Calculated properties

formula; symmetry; case; measured; functional; remark; result
Ga2FeZr6; P-62m; -; -; r2SCAN; -; compression modulus 104 GPa
CoPS; Pbca; electrons; -; HSE06 + SOC; -; "maximum power factor per unit relaxation time (PF/τ) at room temperature 21 ×10¹⁰ W/(m K² s); maximum power factor per unit relaxation time (PF/τ) at 600 K 54 ×10¹⁰ W/(m K² s); maximum power factor per unit relaxation time (PF/τ) at 900 K 75 ×10¹⁰ W/(m K² s)"
As3Cl11; Cm; -; -; HSE06; -; calculated energy band gap 3.84 eV
Nb2Li6O7; P-1; -; -; r2SCAN; -; compression modulus 103 GPa
SbSc3Se6; P2_1/m; -; -; GW (G₀W₀@HSE06); -; calculated energy band gap 1.93 eV
VCuO3; Im-3; (111) facet, outermost layer Cu2O2 (out of Cu4O6), subsurface 3 O; -; r2SCAN; -; work function φ 5.67 eV
ZnMn2CrN; P4/mmm; -; -; r2SCAN; -; "intraband plasma frequency 2.02 eV; RMS Fermi velocity 3.39 ×10⁵ m/s; ρ0λ product 42.6 ×10⁻¹⁶ Ω m²; minimum plasma frequency 1.80 eV; largest principal value of ωp 2.39 eV; ρλ product along the best axis 32.3 ×10⁻¹⁶ Ω m²"
LuB; R-3m; -; -; r2SCAN+rVV10; -; magnetic moment per atom 0.00 μB per atom
K2CN2; C2/m; 300 K; -; r2SCAN; -; "upper cut-off frequency enclosing 50% of the integrated spectral thermal conductivity κ(ω) 77 cm-1; upper cut-off frequency enclosing 90% of the integrated spectral thermal conductivity κ(ω) 140 cm-1"
InSe(0001) [P6_3/mmc]/SnF4(001) [I4/mmm] interface; -; -; -; r2SCAN+rVV10 with HSE06 band edges; -; "barrier height for holes going from the film to the substrate 5.61 eV; barrier height for electrons going from the substrate to the film 1.18 eV"
InBiBa2O6; Fm-3m; -; -; r2SCAN + SOC; The undoped crystal's own electrons and holes change the coefficient by 10 μV/K or more up to 10¹⁹ per cm³ at 300 K, up to 10²⁰ at 600 K and up to 10²¹ at 900 K, and the second set's often at heavier doping and lower temperature too. Those values, of which some even have their sign reversed, hang on the gap, and on giving electrons and holes the same relaxation time. r2SCAN usually makes a gap too narrow. HSE06 gives these bands a gap of 0.89 eV; "intrinsic conductivity normalised by the relaxation time τ at room temperature 0.42 ×10¹⁸ per Ω m s; intrinsic conductivity normalised by the relaxation time τ at 600 K 2.4 ×10¹⁸ per Ω m s; intrinsic conductivity normalised by the relaxation time τ at 900 K 5.3 ×10¹⁸ per Ω m s"
Na3Sn2ClF6; R-3c; electrons; -; HSE06 + SOC; -; "maximum power factor per unit relaxation time (PF/τ) at room temperature 16 ×10¹⁰ W/(m K² s); maximum power factor per unit relaxation time (PF/τ) at 600 K 32 ×10¹⁰ W/(m K² s); maximum power factor per unit relaxation time (PF/τ) at 900 K 48 ×10¹⁰ W/(m K² s)"
Zn4Cr; I4/m; -; -; r2SCAN; -; site-resolved magnetic moment (Cr) 3.56 Bohr magnetons
NiFe2Mn; I4/mmm; (001) in-plane biaxial strain of -1%; -; PET-OMat-S (machine-learned potential); -; wavenumber of the lowest-lying optical phonon at the Brillouin zone centre (negative if imaginary) 193.1 cm-1
chalcopyrite SnBeP2; -; H_i defect; -; r2SCAN with HSE06 band edges; -; "zero-phonon line for hole capture in charge state -1 0.83 eV; Franck–Condon shift for hole capture at charge -1 0.22 eV; mean energy of the phonons coupled to hole capture by a centre of charge -1 31 meV; S (Huang–Rhys, lower bound) for h⁺ capture at q = -1 7.1; classical barrier ΔEb for non-radiative hole capture in the -1 charge state 0.42 eV; PL peak position for radiative hole capture by the -1 charge state 0.61 eV"
VSb2; I4/mcm; -1% biaxial strain in the (110) plane; unstrained VSb2 (I4/mcm): volume 20.18 Å³/atom (293 K, diffraction); PET-OMat-S (machine-learned potential); -; mean atomic volume 20.1 Å^3/atom